DFT results

rock-salt SnSb in Fm-3m by PET-OMAD-S (machine-learned potential) -> bulk modulus 55 GPa
orthorhombic BiTeBr in #59 by r²SCAN+rVV10 -> bulk modulus 23 GPa [observed: BiTeBr (ordered layered BiTeI-type, P3m1): bulk modulus 22 GPa (powder, 300 K, high-pressure X-ray diffraction)]
monoclinic Mn2Al5 in #12 by DFT-r2SCAN -> bulk modulus 90 GPa
trigonal BaAlGeH in #156 by DFT-r2SCAN -> bulk modulus 51 GPa